Calculated properties

Within DFT-PBEsol, In1 Ni2 Sc1 (Fm$\bar{3}$m, #225) is found to have a magnetic moment of 0.0 μB per atom.

Within DFT-r2SCAN, Bi2 O9 Sb2 Sr1 (I4/mmm, #139) is found to have a formation energy of -1.7 eV per atom.

Within DFT-r2SCAN, I1 Na1 O6 Pb2 (Fm$\bar{3}$m, #225) is found to have a density of 8.06 g/cm³, an energy above competing phases of 31 meV/atom and a cohesive energy of 3.54 eV/atom.

Within DFT-r2SCAN, Na3 O4 P1 (Pmn2$_{1}$, #31) is found to have a density of 2.51 g/cm³, an energy above competing phases of 13 meV/atom and a cohesive energy of 4.60 eV/atom. Measurements on Na3 O4 P1 (P-421c) find a cohesive energy of 3550.7 kJ/mol, or 4.6 eV per atom (298 K).

RhVF6 (R-3) was studied in r2SCAN+U, where its formation energy equals -2.5 eV per atom.

F6 Mg1 Ni1 (R$\bar{3}$, #148) was studied in r2SCAN+U, where its formation energy equals -2.4 eV per atom.

Within r2SCAN+rVV10, Ti2O3 (P-4m2) is found to have a volume of 9 Å³ per atom. Measurements on Ti2O3 (R-3c) find a volume of 10.53 Å³/atom (diffraction).

MgSnSeBr2 (Cmcm) was studied in r2SCAN+rVV10, where its magnetic moment equals 0.0 μB per atom.

F2 La1 Lu1 O2 (R$\bar{3}$m, #166) was studied in DFT-PBE, where its volume equals 14 Å³ per atom.

Co5 Li4 O9 (C2/m, #12) was studied in r2SCAN+U, where its volume equals 8 Å³ per atom.

Within DFT-r2SCAN, Ca1 Sn1 Sr1 (F$\bar{4}$3m, #216) is found to have a computed least direct gap of 0.84 eV.

Cd4SeTe3 (P-4m2) (on the lattice of Hg4SeTe3) was studied in PBEsol0, where its computed band gap equals 1.8 eV.

Within DFT-HSE06, Br1 Cl6 Cs2 Sb1 (Fm$\bar{3}$m, #225) is found to have a computed band gap of 1.0 eV.

Within DFT-PBE, the (101) surface of RuNiSi4 (P4/mmm) (9.6 Å film) is found to have a density of states within about 0.2 eV of the Fermi level of 0.541 states/eV per atom.

Al4 Ga1 Sb5 (Imm2, #44) was studied in DD-r2SCANH with spin-orbit coupling, where its excess of the least direct gap over the band gap by DD-r2SCANH equals 0.30 eV.

Within VASP (PBEsol with hybrid band edges), Li/Ag co-doped Cu$_{2}$O (Li: 10^18 cm⁻³, Ag: 10^20 cm⁻³, growth temperature: 688 °C, anion share: 1) is found to have an acceptor level of 0.145 eV and a supersaturation of -0.111 eV.

TlAu3Se2 (C2/m) was studied in DFT-PBEsol, where its density equals 9.97 g/cm³.

Within HSE06@PBE, zinc-blende AlAs (F-43m) is found to have a computed smallest direct gap of 2.770 eV. When it is measured, the smallest direct gap is 3.14 eV (zincblende, 300 K, transmission).

Within HSE06@PBE, rock salt SrS (Fm$\bar{3}$m, #225) (-1.5% biaxial strain in the (001) plane) is found to have a computed band gap of 3.4 eV. Experimentally, unstrained SrS (Fm-3m) has a band gap of 4.1 eV (298 K).

Within r2SCAN+rVV10, La2 S1 Te2 (Cmc2$_{1}$, #36) is found to have a density of 5.66 g/cm³, an energy above competing phases of 41 meV/atom and a cohesive energy of 5.38 eV/atom.

Al2 Pt1 Rh1 (P4/mmm, #123) was studied in MACE-MPA-0 (machine-learned potential) (remark: without LO-TO splitting), where its highest zone-center phonon equals 338 cm⁻¹.

Cs2 F6 Hf1 (P$\bar{3}$m1, #164) was studied in r2SCAN+rVV10, where its computed band gap equals 8.2 eV.

PbLaO2Br (Cmcm) was studied in DFT-HSE06, where its volume equals 22 Å³ per atom.

Within RPBE, antiperovskite La3InN (Pm-3m) is found to have a formation energy of -0.9 eV per atom.

Within our DFT code (PBEsol), Si: silicon with 1 B, 1 N and 2 H added, and 1 Si removed, structure b0ebb1 is found to have an energy from the start of -0.48 eV.

Be2 Ta1 (P6/mmm, #191) was studied in DFT-r2SCAN, where its volume equals 11 Å³ per atom.

Within r2SCAN+rVV10, Cl12 Sr1 Ta2 (I4$_{1}$22, #98) (no spin) is found to have a shear modulus of 6 GPa and a Young's modulus of 15.7 GPa.

Within PBE+D3(BJ), a nanosheet of As1 Br1 Zr1 (P3m1, #156) (2 layers) is found to have a cleavage energy of 0.4 J/m².

Within DFT-r2SCAN, Mg1 Nb2 O9 Sr3 (P$\bar{3}$m1, #164) is found to have a formation energy of -3.2 eV per atom.

Within DFT-HSE06, Cl8 Nb4 O5 (C2, #5) is found to have a computed least direct gap of 1.92 eV.

a (01$\bar{1}$2)-oriented Al1 Ge1 H1 Sr1 surface (P3m1, #156) was studied in r2SCAN+rVV10 (remark: may be polar), where its surface energy equals 1.1 J/m².

Cs2 Ni1 P2 (Cmcm, #63) was studied in r2SCAN+rVV10 (remark: without LO-TO splitting), where its highest zone-center phonon equals 505 cm⁻¹.